Computed values

formula & symmetry & system & experiment & method & remark & result \\
\hline
VPt$_{5}$ & P4/mmm & - & - & r2SCAN+SOC & - & electronic density of states near the Fermi level (within about 0.2 eV) 1.022 states/eV per atom \\
BaPt$_{2}$As(110) slab & I$\bar{4}$2d & 5.5 Å slab & - & r2SCAN & - & electronic density of states near the Fermi level (within about 0.2 eV) 0.361 states/eV per atom \\
yttrium diboride & I4/mmm & - & - & HSE03 & - & electronic density of states near the Fermi level (within about 0.2 eV) 0.486 states/eV per atom; average Fermi velocity 5.923 10⁵ m/s \\
Y$_{2}$Pt$_{2}$Bi(100) slab & P4/mbm & 11.8 Å slab & - & HSE06 & - & electronic density of states near the Fermi level (within about 0.2 eV) 0.352 states/eV per atom \\
CuAsS & P$\bar{3}$m1 & - & - & HISS & - & electronic density of states near the Fermi level (within about 0.2 eV) 0.185 states/eV per atom \\
wolfram & Im$\bar{3}$m & -0.5% uniaxial strain parallel to [110] & - & LDA & - & electronic density of states near the Fermi level (within about 0.2 eV) 0.466 states/eV per atom; average Fermi velocity 8.341 10⁵ m/s; strain energy 0.508 meV/atom; σ$_{uniaxial}$ (tensile > 0) -2.010 GPa \\
Ti$_{2}$WAl & Fm$\bar{3}$m & - & - & rev-vdW-DF2 & - & electronic density of states near the Fermi level (within about 0.2 eV) 0.700 states/eV per atom; average Fermi velocity 3.135 10⁵ m/s \\
TiRhSn & P6$_{3}$/mmc & - & - & LDA & - & electronic density of states near the Fermi level (within about 0.2 eV) 0.715 states/eV per atom \\
Ta3Mo2 & R-3m & - & - & vdW-DF3-opt2 & - & electronic density of states near the Fermi level (within about 0.2 eV) 0.718 states/eV per atom \\
CaCoMnGe$_{2}$(100) slab & I$\bar{4}$m2 & 3.9 Å slab & - & HSEsol & - & electronic density of states near the Fermi level (within about 0.2 eV) 0.257 states/eV per atom; spin polarization near E$_{F}$ 79.48 %; largest atomic spin magnetic moment 4.060 μB \\
SbTe$_{5}$ & P2/m & - & - & HSE06 & doubtful: the k-mesh, or the interpolation on it, may be too coarse & electronic density of states near the Fermi level (within about 0.2 eV) 0.368 states/eV per atom \\
ThCr2Si2-type LaCo$_{2}$P$_{2}$ & - & at 4 GPa & LaCo2P2 (tetragonal, I4/mmm) at ambient pressure: ordered moment = 0.4 μB (for Co) & MN15-L & - & electronic density of states near the Fermi level (within about 0.2 eV) 0.449 states/eV per atom; spin polarization near E$_{F}$ 8.05 %; largest atomic spin magnetic moment 1.004 μB \\
VMo7 & P4/mmm & - & - & PBEsol & - & electronic density of states near the Fermi level (within about 0.2 eV) 0.551 states/eV per atom \\
AuAsTe$_{4}$ & C2/m & - & - & PBEsol & - & electronic density of states near the Fermi level (within about 0.2 eV) 0.482 states/eV per atom; Hill-averaged shear modulus G$_{H}$ 23.82 GPa; Hill Young's modulus E$_{H}$ 64.26 GPa; isotropic Poisson ratio (VRH) 0.349; polycrystalline longitudinal sound velocity 3.514 km/s; aggregate shear-wave velocity V$_{S}$ 1.694 km/s \\
TiNbSn$_{2}$As$_{2}$ & P4mm & +1.5% (001) biaxial strain & - & BEEF-vdW & - & electronic density of states near the Fermi level (within about 0.2 eV) 0.419 states/eV per atom; strain energy 5.933 meV/atom; average in-plane stress (tensile positive) 3.090 GPa \\
Sc$_{4}$Au$_{3}$In & R$\bar{3}$m & at 1.5 GPa & - & LDA+SOC & - & electronic density of states near the Fermi level (within about 0.2 eV) 0.840 states/eV per atom \\
BaNi & P6$_{3}$/mmc & - & - & revTPSS & - & electronic density of states near the Fermi level (within about 0.2 eV) 0.823 states/eV per atom \\
ordered GaAs$_{0.5}$Sb$_{0.5}$(001) slab & P2$_{1}$ & 10.9 Å slab & - & HISS+SOC & - & electronic density of states near the Fermi level (within about 0.2 eV) 0.283 states/eV per atom \\
AgAu$_{2}$CoIn$_{2}$ & P3m1 & - & - & r2SCAN & - & electronic density of states near the Fermi level (within about 0.2 eV) 0.538 states/eV per atom \\
MoOBr2I2 & C2/m & +1.5% biaxial strain in the (001) plane & - & rVV10 & - & electronic density of states near the Fermi level (within about 0.2 eV) 0.307 states/eV per atom; strain energy 4.837 meV/atom; average in-plane stress (tensile positive) 1.814 GPa \\
BaSr$_{2}$CdSb$_{2}$O & I4mm & - & - & r2SCAN & - & electronic density of states near the Fermi level (within about 0.2 eV) 0.138 states/eV per atom \\
Co$_{7}$Al & Fm$\bar{3}$m & +2.25% (001) biaxial strain & - & PBEsol & - & electronic density of states near the Fermi level (within about 0.2 eV) 1.368 states/eV per atom; spin polarization near E$_{F}$ -65.31 %; largest atomic spin magnetic moment 1.486 μB; MCA energy (positive for easy-axis anisotropy) 0.009 meV/atom; MAE per unit volume (positive for easy-axis anisotropy) 0.141 MJ/m³; orbital magnetic moment of the most magnetic element 0.070 μB \\
PtBiSe & Pmn2$_{1}$ & +0.75% shear, axes [001] and [100] & - & r2SCAN & - & electronic density of states near the Fermi level (within about 0.2 eV) 0.526 states/eV per atom; strain energy 0.105 meV/atom; τ$_{shear}$ 0.194 GPa \\
WO2 & Fm-3m & - & - & WC & - & electronic density of states near the Fermi level (within about 0.2 eV) 1.423 states/eV per atom; average Fermi velocity 2.084 10⁵ m/s \\